Simulation summary

GaMg2SbN4 (Pmn21, no. 31), gallium-site vacancy (V_{Ga})
functional: r²SCAN with HSE06 band edges
remark: further charges may be stable
zero phonon line (hole capture at charge -1): 1.67 eV
relaxation energy (hole capture at charge -1): 0.40 eV
mean phonon energy (hole capture at charge -1): 71 meV
lower bound on the Huang Rhys factor (hole capture at charge -1): 5.6
classical barrier to nonradiative capture (hole capture at charge -1): 1.00 eV
emission peak if radiative (hole capture at charge -1): 1.27 eV

Ag2IrCl2F4 (P-1)
functional: DFT (r2SCAN)
energy above hull: 0.0 meV/atom
cohesive energy: 3.35 eV/atom
density: 5.80 g/cm³
formation energy with spin-orbit coupling: -1.252 eV/atom

SrRh2Ir (R-3m)
functional: DFT (r2SCAN)
states at the Fermi level per eV per atom of its element (Sr 4d): 0.22
states at the Fermi level per eV per atom of its element (Rh 4d): 1.03
states at the Fermi level per eV per atom of its element (Ir 5d): 1.67

C14H9Cl2NO5 (P-1, no. 2)
functional: r²SCAN+rVV10
mean Bader charge (C): 0.27 e
mean Bader charge (H): 0.10 e
mean Bader charge (O): -0.91 e
mean Bader charge (N): 0.34 e
mean Bader charge (Cl): -0.23 e

Al0.47Si0.33Hf0.2O1.765 glass
functional: r²SCAN+rVV10
remark: a learned potential made the glass
density: 4.29 g/cm³

La3Fe2N6 (I4/mmm)
functional: DFT (r2SCAN)
density of states within about 0.4 eV of the Fermi level: 0.347 states/eV per atom
spin polarisation near the Fermi level: 11.01 %
largest spin moment on one atom: 2.646 μB

Pt6Bi2P (C2/m)
functional: DFT (r2SCAN)
unscreened plasma energy of free electrons: 3.96 eV
least unscreened plasma energy over polarisations: 3.38 eV
lowest plasmon: 16.89 eV
sunlight absorbed by an opaque piece: 40 %
daylight through a 10 nm film: 18 %
width of hyperbolic range: 0.00 eV

Al3Pt2 (P-3m1, no. 164)
functional: EAM (force field)
volume: 16.4 Å³/atom

CsLiUF8 (I-4)
functional: r²SCAN shifted to the HSE06 gap+SOC
refractive index at long wavelengths: 1.58
electronic permittivity: 2.51
refractive index at 589 nm: 1.62
birefringence at long wavelengths: 0.037
birefringence at 589 nm: 0.040
Abbe number: 23

CsH6AsC2Se2 (C2/c, no. 15), bismuth on the arsenic site (Bi_{As}), 1 of 4 replaced
functional: hybrid DFT (HSE06)
calculated widest gap near the Fermi level: 2.733 eV
calculated gap between filled and empty levels: 2.733 eV

W4SrC4 (I4/m, no. 87), spin-orbit: if heavy
functional: the Boltzmann equation for a metal (r²SCAN, scaled by Ziman's formula, with PBEsol's spin-orbit correction)
phonon-limited resistivity at 77 K by Ziman's formula in r2SCAN, with any correction for spin-orbit coupling: 17.42 μΩ cm

Fe3Br8 (C2/m)
functional: r²SCAN+U+rVV10 shifted to the HSE06 gap
calculated onset above band gap: 0.11 eV
onset of direct absorption at 10 per μm: 2.96 eV
direct absorption at 589 nm: 0.00 per μm
efficiency of an ideal solar cell 0.5 μm thick by direct absorption: 6.7 %

Ti6BaO13 (P-1, no. 2)
functional: DFT (r2SCAN)
highest mode slope: 3.5 cm-1/GPa
highest mode Gruneisen parameter: 0.56
least Gruneisen parameter of modes from 50 cm-1: 0.42
bulk modulus: 136 GPa

InPSe2S2 (P1, no. 1)
functional: r²SCAN+rVV10
volume: 25.9 Å³/atom

Mo2FeB2 (Immm)
functional: DFT (r2SCAN)
field gradient Vzz (Mo): 1.08 ×10²¹ V/m²
field gradient's asymmetry (Mo): 0.87
quadrupole coupling size (Mo): 0.573 MHz
highest NQR line (Mo): 0.155 MHz
field gradient Vzz (Fe): 2.06 ×10²¹ V/m²
field gradient's asymmetry (Fe): 0.33

Bi2EuO4Cl (P4/mmm, no. 123), bromine on the chlorine site (Br_{Cl}), 1 of 4 replaced
functional: hybrid DFT (HSE06)
net spin moment of the cell: 24 μB
largest spin moment on one atom: 5.910 μB

SrAg2F11 (I4/mcm)
functional: DFT (r2SCAN)
energy above hull: 37 meV/atom
cohesive energy: 2.81 eV/atom
density: 3.93 g/cm³

Ra2OsH6 (Fm-3m), 189Os Mössbauer spectrum
functional: DFT (r2SCAN)
isomer shift against a source of ¹⁸⁹Ir (Os): 0.44 mm/s
quadrupole coupling (Os): 0.00 mm/s

AlRu4Sc2Mg (P4/mmm, no. 123), neutral ruthenium-site vacancy (V_{Ru}), 32-atom simulation cell
functional: DFT-PBEsol
density of states within about 0.4 eV of the Fermi level: 0.986 states/eV per atom

6H-perovskite Ru2ZnBa3O9
functional: DFT (r2SCAN)
formation energy: -2.13 eV/atom

C4H4TlI3N2 (P-1, no. 2), -0.75% axial strain in the [010] direction
functional: r²SCAN+D3(BJ)
remark: doubtful
electron effective mass: 1.79 m_e

MoVS3Se (P3m1, no. 156)
functional: DFT (LDA)
remark: doubtful: it includes the strain energy of another functional's geometry
formation energy: -0.94 eV/atom

SrBaC3 (Cm, no. 8), temperature: 300, carriers: electrons, doping: 19
functional: DFT (r2SCAN)
ratio of the best axis's peak power factor with electrons at 300 K by AMSET to the worst axis's at that doping: 3.5
peak figure of merit with electrons at 300 K for an assumed lattice: 0.17
electrons' deformation potential: 2.9 eV
electronic permittivity, as AMSET was given it: 7.4

Sn6PTe3S2 (C2/m)
functional: r²SCAN+rVV10
states at the Fermi level: 0.29 per eV per atom

Sn3GaMg4Ba2 (P-4m2, no. 115)
functional: DFT (r2SCAN)
volume: 28.5 Å³/atom

zeta′-SnAu5
functional: DFT (r2SCAN)
mean Bader basin volume (Au): 18.7 Å³
mean Bader basin volume (Sn): 16.7 Å³

LiO (P42/mnm), at 20 GPa
functional: SCAN
calculated band gap: 4.14 eV
experimental value: LiO (P63/mmc) at ambient pressure: optical gap 3.0 eV (powder, 295 K, UV/Vis diffuse reflectance)

Ti2CsCl7 (P21/m, no. 11)
functional: r²SCAN+U+rVV10
gap slope with pressure: -43.0 meV/GPa
calculated gap slope with log volume: 0.73 eV
calculated least direct gap slope with log volume: 0.63 eV
log moment slope with log volume: 0.07
hydrostatic bulk modulus: 17.1 GPa

Eu2Te4O11 (C2/c, no. 15)
functional: DFT (r2SCAN)
magnetisation: 0.55 T

ZnPd3Hf2 (P4mm, no. 99)
functional: DFT (r2SCAN)
field gradient Vzz (Zn): -2.09 ×10²¹ V/m²
field gradient's asymmetry (Zn): 0.00
quadrupole coupling size (Zn): 6.16 MHz
highest NQR line (Zn): 1.85 MHz

antifluorite Na2Se (Fm-3m)
functional: r²SCAN+rVV10
elastic constant (C11): 49.2 GPa
elastic constant (C12): 16.3 GPa
elastic constant (C44): 17.0 GPa

Cs2H2FCl3 (Fmm2)
functional: PET-MAD-S 1.6+D3(BJ) (machine-learned potential)
volume: 27.1 Å³/atom